In experiments on BeS (F-43m), the band gap is 5.5 eV. Calculations on B3 BeS (at the r2SCAN geometry) with DFT-HSE06 yield a theoretical E_gap of 4.09 eV.

With GFN1-xTB (tight binding), we obtain for Al4BAs5 (R3m) a V/N of 20.0 A^3/atom.

Calculations on La2RhIn8 (P4/mmm, #123) with DFT-r2SCAN yield a reflectance dip wavelength of 740 nm and a R at the reflectance dip of 64 %.

Calculations on C3H6Cl4CuN2O (P21/c, #14) with r2SCAN+rVV10 yield an E above hull of 147 meV per atom, a crystal binding energy relative to isolated atoms of 3.97 eV per atom and a density of 2.22 g/cm^3.

With DFT-r2SCAN, we obtain for CmIO5 (C2/c, #15) an energy separation to the next valence band of the same spin of 0.02 eV.

Calculations on eta-Hf3N2 with DFT-r2SCAN yield a Hf 5d partial density of states at the Fermi level per eV per Hf atom of 0.34 and a N 2p partial density of states at the Fermi level per eV per N atom of 0.067.

With DFT-r2SCAN, we obtain for SrCa5Au6 (Cmmm, #65) a L* of 69, an a* (CIELAB colour) of 22, a color parameter b* of -2 and a C* (CIELAB color) of 22.

As measured, VI2 (P-3m1) has a bulk modulus of 27.4 GPa. Calculations on CdI2-type VI2 (P-3m1, #164) with r2SCAN+U+rVV10 yield a bulk modulus K of 20 GPa.

With DFT-r2SCAN, we obtain for litidionite (KNaCuSi4O10) a second-order elastic constant C11 of 177 GPa, a second-order elastic constant C12 of 30.2 GPa, a second-order elastic constant C13 of 37.0 GPa, a second-order elastic constant C22 of 48.6 GPa, a second-order elastic constant C23 of 24.7 GPa and a second-order elastic constant C33 of 149 GPa.

With DFT-r2SCAN, we obtain for Hf4C3N (Cmmm, #65) an electron-phonon coupling strength λ of 0.327 and an electron mean free path λ (300 K) of 13.77 nm.

With DFT-HSE06, we obtain for Rh4SiP (R-3m, #166) an elastic modulus C33 of 300.3 GPa, an elastic modulus C44 of 131.2 GPa, an isotropic Poisson ratio (VRH) of 0.367, a speed of sound (longitudinal, polycrystalline) of 6.053 km/s, an aggregate shear-wave velocity VS of 2.772 km/s and an elastic Debye temperature θD of 386.6 K.

With DFT-r2SCAN, we obtain for SrMgPt2Zn (I-4m2, #119) a second-order elastic constant C11 of 116 GPa, a second-order elastic constant C12 of 57.3 GPa, a second-order elastic constant C13 of 77.9 GPa, a second-order elastic constant C33 of 138 GPa, a second-order elastic constant C44 of 33.9 GPa and a second-order elastic constant C66 of 32.6 GPa.

Measurements on LuCo3B2 (P6/mmm) find a = 4.959, c = 3.035 Å (diffraction). Calculations on LuCo3B2 (P6/mmm, #191) with B3LYP yield a cell parameter a of 5.056 angstrom and a lattice parameter c of 2.933 angstrom.

With r2SCAN+rVV10 and r2SCAN, we obtain for GeO (Pca21) a second-order elastic constant C44 of 14.9 GPa, a second-order elastic constant C55 of 42.1 GPa and a second-order elastic constant C66 of 7.3 GPa.

Calculations on F on S's site in KBi2CuS4 (Cmc21) (site 4a at 0 0.43 0.01) with DFT-HSE06 yield a transition level ε(+/3−) measured from the VBM of 1.32 eV and a transition level ε(+/3−) measured down from the CBM of 0.18 eV.

With DFT-PBEsol, we obtain for Na4AuIBrCl (P2/m, #10) (remark: without LO-TO splitting) a highest Γ-point phonon frequency of 196 cm⁻¹.

Calculations on Zr2Ni6Si (C2/m) with DFT-r2SCAN yield a theoretical E_gap of 0.00 eV.

Calculations on Ti2Pd3In (P-3m1, #164) with DFT-r2SCAN yield a V/N of 16.3 A^3/atom.

Calculations on conduction-band electrons in CaSn4Te5 (Immm, #71) with HSE06 + SOC yield a maximum S²σ/τ at 300 K of 13 ×10¹⁰ W/(m K² s), a maximum S²σ/τ at 600 K of 47 ×10¹⁰ W/(m K² s) and a maximum S²σ/τ at 900 K of 95 ×10¹⁰ W/(m K² s).

Calculations on CaCu2O4 (I41/a, #88) with DFT-HSE06 yield a net magnetization of 0.00 Bohr magnetons per atom.

With DFT-r2SCAN, we obtain for AgInC4N4 (P-43m) (at 3 GPa) a minimum optical phonon frequency ω_min at the Γ point (imaginary modes negative) of -77.73 cm⁻¹, a mean high-frequency relative permittivity of 2.309, a zero-frequency electronic refractive index (directional average) of 1.520 and a ne − no of 0.000.

Calculations on Ir3PtPd3Al (C2/c, #15) with DFT-r2SCAN yield a density of electronic states g(E) within roughly 0.4 eV on either side of the Fermi level of 0.936 states/eV per atom, a G_VRH of 103.0 GPa, a Young's modulus E in the Hill approximation of 272.8 GPa, an isotropic Poisson ratio (VRH) of 0.324, a speed of sound (longitudinal, polycrystalline) of 4.959 km/s and an aggregate shear-wave velocity VS of 2.531 km/s.

With r2SCAN+U, we obtain for BiCrO3 (R3c) an energy separation to the next valence band of the same spin of 0.11 eV.

With DFT-HSE06, we obtain for Ag2InBO4 (I-4, #82) a theoretical E_gap of 1.40 eV.

With DFT-r2SCAN, we obtain for CaZrSiO5 (C2/c, #15) an E above hull of 21 meV per atom, a crystal binding energy relative to isolated atoms of 6.76 eV per atom and a density of 3.88 g/cm^3.

Calculations on AgScZrS4 (Imma, #74) (T/K = 600) with DFT-r2SCAN yield a lattice heat conductivity of 1.3 W/m-K, an isotope-pure lattice thermal conductivity (LTC) of 1.3 W/m-K, a polycrystalline lattice thermal conductivity (100 nm grain size) of 1.0 W/m-K, a lattice thermal diffusivity of 0.68 mm²/s, a volumetric heat capacity at constant volume of 1.83 MJ/(m³ K) and a specific-heat-weighted anharmonic phonon linewidth in percent of frequency of 6.2.

With DFT-HSE06, we obtain for a (100)-oriented Ba2ZnS3 surface (Pnma, #62) (terminated by Ba over S and S, from the bulk band edges) a CBM depth below vacuum of 1.41 eV.

With DFT-HSE06, we obtain for Ti on Hf's site next to a vacancy of Hf in monoclinic HfO2 (P21/c) (remark: the host may rearrange around Ti_Hf–v_Hf(0); Ti_Hf–v_Hf can rearrange into a lower defect) a total magnetization for charge state q = 0 of 0 Bohr magnetons.

With DFT-r2SCAN, we obtain for TiNiIr2 (P4/mmm, #123) an unscreened free-carrier plasma energy ħω_p of 5.25 eV, a lowest unscreened intraband plasma energy over electric-field directions of 4.38 eV, a solar absorptance of an opaque sample of 37 %, a visible transmittance T_vis at a film thickness of 10 nm of 8 %, a width of the energy range where the principal components of Re ε differ in sign of 0.00 eV and a mean interband ε″ (800–2500 nm) of 36.

Calculations on La2RuIr3P4 (P-4m2, #115) with DFT-r2SCAN yield an ε″ (interband, 0.5 eV) of 30, an ε″ (interband, 0.75 eV) of 24, an ε″ (interband, 1 eV) of 21, an ε″ (interband, 1.25 eV) of 18, an ε″ (interband, 1.5 eV) of 15 and an ε″ (interband, 2 eV) of 14.

Calculations on PdSn3Bi3 (I4mm, #107) with DFT-r2SCAN yield a density of electronic states g(E) within roughly 0.2 eV on either side of the Fermi level of 0.530 states/eV per atom.

With DFT-HSE06, we obtain for MgMnAs2O7 (P21/c, #14) a theoretical smallest direct gap of 3.67 eV.